DFT results

Calculations on ordered LuIn₀.₅Ga₀.₅O₃ (P6̄m2) with PBE yield a hole conductivity effective mass (directional harmonic mean) of 1.193 m_e.
Calculations on Li₂AgP (P6₃/mmc) with r²SCAN yield a D_calc of 4.08 g/cm^3, an atomization energy per atom of 2.90 eV atom⁻¹ and a D(EF) of 0.06 per eV per atom.
Calculations on NaCdP (P6₃/mmc) with r²SCAN yield a D_calc of 4.08 g/cm^3 and an atomization energy per atom of 2.24 eV atom⁻¹.
With PET-MAD, we obtain for zircon-type NbBO₄ a (∂P/∂T)_V at 300 K (MLIP) of 3.06 MPa/K.
Calculations on La₃O₄Br (Cm) with r²SCAN yield a D_calc of 5.88 g/cm^3 and an atomization energy per atom of 6.53 eV atom⁻¹.
With r2SCAN+U, we obtain for PbNi(SeO₃)₂ (Cmc2₁) an enthalpy of formation of -1.15 eV atom⁻¹.
Calculations on CsCl-type TlBr (Pm3̄m) with an optimally tuned hybrid (PBE-based, with a spin-orbit correction) yield a calculated energy difference ΔEg between the smallest direct and fundamental band gaps using the optimally tuned (OT) hybrid of 0.48 eV.
With PBE+rVV10L, we obtain for a neutral Te vacancy defect (Vac_Te) (site 1 of 4) in a sheet of BiSb₃Se₂Te₄ (simulation box of 20 atoms) (remark: doubtful) an electron affinity (EA) of 4.26 eV.
With LAK, we obtain for zinc-blende AlAs (F4̄3m) (uniaxial strain ∥ [111]: +2.25%, transverse dimensions constant) a calculated energy gap of 2.14 eV. In experiments on unstrained AlAs (F-43m), the band gap is 2.16 eV (approximate).
With r²SCAN, we obtain for EuTiO3 (Pm-3m) a D_calc of 6.94 g/cm^3, a decomposition energy ΔEd (compound minus competing phases) of 13 meV per atom, an atomization energy per atom of 6.53 eV atom⁻¹ and a D(EF) of 0.26 per eV per atom. Experiment gives it a density of 6.952 g/cm³ (perovskite type, X-ray cell volume).
Calculations on KMoO₂(AsO₄) (Fddd) with r²SCAN yield a D_calc of 3.54 g/cm^3, a decomposition energy ΔEd (compound minus competing phases) of 17 meV per atom and an atomization energy per atom of 4.77 eV atom⁻¹.
With r²SCAN, we obtain for TiV₂H₆ (Immm) an average volume per atom of 6.7 A^3/atom.
With r2SCAN+rVV10, we obtain for CaKrCl₂ (R3̄m) a net magnetic moment μ of 0.00 Bohr magnetons per atom.
Calculations on MnPdP (P4/nmm) (double counting: fixed, kelvin: 600) with PBEsol+DMFT at 600 K with a fixed double counting yield a smaller of the magnetic-ion shares of the valence and conduction band edge states in DMFT, taken as 0 when no gap exists or a wide band sets it of 0.0 %.
With PBE+D3(BJ), we obtain for a sheet of BiSbSeTe2 (R3m) (2 layers) a cleaving energy of 0.45 J/m².
With r2SCAN, we obtain for SnSe, doped with 10^17 cm⁻³ Tl, grown at 360 °C with anion share 1 (remark: an upper limit) a log10 of the number of compensating elementary charges per cm³ of 12.
With HSE06, we obtain for Na₂AlBS₄ (I4̄) a calculated minimum direct band gap of 4.86 eV.
With HSE06@PBE, we obtain for a two-dimensional (2D) nanosheet of ordered BiSbSe₀.₅Te₂.₅ (Pm) (1 monolayer) a calculated minimum direct band gap of 1.440 eV.
Calculations on Rb2CoCl6 (Fm-3m) with r2SCAN+U+rVV10 yield a D_calc of 3.26 g/cm^3, a decomposition energy ΔEd (compound minus competing phases) of 97 meV per atom and a D(EF) of 0.71 per eV per atom.
Calculations on YCd2 (I4/mmm) with PBE yield an enthalpy of formation of -0.26 eV atom⁻¹.
Calculations on CdSnS₂ (P4̄m2) with LDA yield a me* of 0.34 m_e.
With r²SCAN, we obtain for LaGe₅ (Immm) a D_calc of 6.56 g/cm^3, a decomposition energy ΔEd (compound minus competing phases) of 117 meV per atom, an atomization energy per atom of 4.15 eV atom⁻¹ and a D(EF) of 0.43 per eV per atom.
Calculations on MoBTe₃ (P3̄m1) with HSE06 yield a calculated minimum direct band gap of 1.42 eV.
With r2SCAN+U, we obtain for LaFeIrO₆ (P2₁/m) a calculated energy gap of 0.40 eV.
Calculations on the Tl₃Br₂I(112̄0) surface (P6̄m2) (9.1 Å thick) with HSE03 yield a surface electron affinity (EA) of 2.59 eV.
Calculations on D019 MoRh₃ with CHGNet 0.3.0 (machine-learned potential) yield an average volume per atom of 14.5 A^3/atom. In the lab, it shows a volume of 14.02 Å³/atom (diffraction).
With PBEsol, we obtain for LiLa₃ (Pm3̄m) an enthalpy of formation of 0.15 eV atom⁻¹.
With PBEsol, we obtain for InAuCuSn (P3m1) a D_calc of 10.26 g/cm^3, a nearest-neighbor distance averaged over all atoms of 2.661 Å, a lattice constant a of 4.195 Å, a cell length c of 5.247 Å and a Cu-site bond length averaged over the 8 nearest neighbours of 2.681 Å.
Calculations on HfTiBi (I4/mmm) with r²SCAN yield an average volume per atom of 21.7 A^3/atom.
With EAM (force field), we obtain for tetrataenite (NiFe) (under biaxial strain of +3% in the (100) plane) a frequency of the lowest Γ-point optical mode (negative values denote imaginary frequencies) of 171.0 1/cm.
Calculations on TiCuAl₂ (P4/mmm) with r²SCAN yield a frequency of the lowest Γ-point optical mode (negative values denote imaginary frequencies) of 161.5 1/cm, an ab-plane electron-phonon resistivity at 300 K of 14.23 μΩ cm, a phonon-limited resistivity along the c axis at 300 K of 24.09 μΩ cm, an electron-phonon coupling constant λ of 0.337 and a 300 K electron mean free path of 7.762 nm.
Calculations on Na₂Mg₁₁Ga₆ (R3̄m) with r²SCAN yield an average volume per atom of 21.5 A^3/atom.